Boron (B)'s electron affinity is 0.28 eV. Tables give the electron affinity of carbon (C) as 1.26 eV. What is the electron affinity of nitrogen (N)? It is zero or negative, since the atom doesn't bind an extra electron. The electron affinity of the oxygen (O) atom is 1.46 eV.